r2SCAN meta-GGA predicts that LiIO3 (Pna21) has a total magnetic moment per atom of 0.00 μ_B/atom.
r2SCAN with spin-orbit coupling gives Ba1 Li1 Se4 Ta1 (I-4) a valence-band-edge spin splitting calculated with r²SCAN of 6 meV, a valence-band-edge Rashba constant calculated with r²SCAN of 0.17 eV Å, a r²SCAN VB-edge uniaxial spin fraction of 50 %, a r2SCAN overall share of valence-band-edge spins along a single axis of 50 % and a conduction-band-edge spin splitting calculated with r²SCAN of 15 meV.
In the lab, unstrained Si (diamond structure, Fd-3m) shows a smallest direct gap of 3.35 eV (at Gamma point). HSE06@PBE gives hexagonal diamond Si (P63/mmc) (+3% biaxial strain in the (0001) plane, other dimensions held) a calculated minimum direct band gap of 1.179 eV.
r2SCAN meta-GGA gives SrSn2 (P63mc) an atomic volume of 33.9 A^3/atom.
r2SCAN meta-GGA gives P2 S2 Se1 (C2) an ε_inf of 6.44.
r2SCAN meta-GGA gives Pb3Pa2O8 (P4/mmm) a crystallographic density D_x of 8.53 g/cm³ and a cohesive energy (E_coh) of 6.02 eV/atom.
DFT (PBE) gives vacancy-ordered double perovskite Cs2HfCl6 a ΔE_f of -2.08 eV/atom.
r2SCAN meta-GGA gives Cs1 Mn1 O3 (Pbcm) a total magnetic moment per atom of 0.00 μ_B/atom.
r2SCAN+rVV10, without spin-orbit coupling, averaged at 300 K gives Ge4 S5 Zn1 (P3m1) a ⟨m_h*⟩ of 0.64 m_e.
DFT (PBEsol) predicts that Al1 Ru2 W1 (Fm-3m) has a lowest zone-center optical phonon frequency (negative if imaginary) of 145.4 cm-1.
r2SCAN+rVV10 predicts that Se2 Te1 (R-3m) has a crystallographic density D_x of 5.64 g/cm³ and a cohesive energy (E_coh) of 2.63 eV/atom.
r2SCAN+rVV10 gives As2 K1 Te1 (C2/m) a crystallographic density D_x of 4.12 g/cm³, an energy above the convex hull of competing phases of 36 meV per atom and a cohesive energy (E_coh) of 2.87 eV/atom.
r2SCAN meta-GGA gives B6 P1 (R-3m) an electron effective mass of 0.36 m_e.
r2SCAN+rVV10 gives Ca1 I6 Th1 (P-31c) an atomic volume of 43.2 A^3/atom.
r2SCAN+rVV10 gives Li2Si3O7 (Cmc21) a crystallographic density D_x of 2.52 g/cm³, an energy above the convex hull of competing phases of 22 meV per atom and a cohesive energy (E_coh) of 6.02 eV/atom.
r2SCAN meta-GGA predicts that As1 Co1 Fe1 Mn1 (Cmcm) has a ΔE_f of -0.20 eV/atom.
rev-vdW-DF2 gives Cl7 Ge2 I1 (R3) a crystallographic density D_x of 2.62 g/cm³ and an energy above the convex hull of competing phases of 18 meV per atom.
DFT (PBEsol) predicts that hexagonal MoP ((10-10) biaxial strain, ε = +4.5%) has a resistivity ρ at 300 K of 15.6 micro-ohm cm.
DFT (PBE) predicts that half-Heusler ZrNiSn (remark: without LO-TO splitting) has a maximum zone-center phonon frequency (no LO-TO splitting) of 224 cm-1.
DFT (PBE) predicts that Rh9 Sb10 (C2/m) has a crystallographic density D_x of 9.22 g/cm³, an energy above the convex hull of competing phases of 34 meV per atom, a cohesive energy (E_coh) of 4.56 eV/atom and a DOS(E_F) of 0.50 per eV per atom.
PET-OMAD predicts that Ag3 Ca2 Rh1 (R-3m) has a temperature derivative of pressure at constant volume and 300 K from a machine-learned interatomic potential of 3.64 MPa/K.
r2SCAN+rVV10 predicts that K2 O1 (P-3m1) has a total magnetic moment per atom of 0.00 μ_B/atom.
Experiment gives BaSe (Fm-3m) a band gap of 3.7 eV. MS2 predicts that rock-salt BaSe (Fm-3m) has a calculated band-gap energy of 2.29 eV.
As measured, unstrained MgF2 (P42/mnm) has a band gap of 12.0 eV. HSE06 hybrid DFT gives sellaite (MgF2) (+2% axial strain along [001] at fixed cross-section) a calculated minimum direct band gap of 9.161 eV.
r2SCAN meta-GGA predicts that RbLi2YF6 (P2/c) has a total magnetic moment per atom of 0.00 μ_B/atom.
DFT-LDA gives La4Ac2B2N7 (C2/m) a crystallographic density D_x of 8.04 g/cm³ and a DOS(E_F) of 0.09 per eV per atom.
PBEsol+DMFT at 600 K, paramagnetic gives Cr1 Cu1 F6 (R-3) (double counting: following, kelvin: 600) a calculated paramagnetic-phase band gap from dynamical mean-field theory of 3.6 eV, a maximum persistent local magnetic moment along one axis in the paramagnetic state (DMFT) of 2.9 Bohr magnetons and a largest equal-time local moment ⟨m_z²⟩^(1/2) from dynamical mean-field theory (DMFT) of 3.05 Bohr magnetons.
G0W0 with the Bethe-Salpeter equation (from r2SCAN) predicts that K1 O3 P1 (P212121) has a calculated G0W0+BSE optical gap of 7.58 eV, a lowest direct excitonic transition energy from G₀W₀ and the Bethe–Salpeter equation of 7.61 eV and a calculated exciton binding energy included in the optical gap of 1.35 eV.
DFT-LDA predicts that Ba2 Cd1 H6 (Fm-3m) has a crystallographic density D_x of 5.23 g/cm³.
In the lab, Ca3 O7 Ti2 (Cmc21) shows a band gap of 3.94 eV (single crystal, 300 K, optical absorption). r2SCAN meta-GGA gives Ca3 O7 Ti2 (Cmc21) a calculated E_g^dir of 2.95 eV.
DD-r2SCANH with spin-orbit coupling gives CdZn(SCN)4 (C2) a calculated band-gap energy of 7.38 eV.
DFT (PBEsol) predicts that Cd1 Se4 Zn3 (P-43m) has a crystallographic density D_x of 5.452 g/cm³, an average nearest-neighbour interatomic distance of 2.473 Å, a unit cell dimension a of 5.751 Å, a mean nearest-neighbour (NN) distance of zinc for a coordination number of 4 of 2.455 Å and a mean nearest-neighbour (NN) distance of cadmium for a coordination number of 4 of 2.604 Å.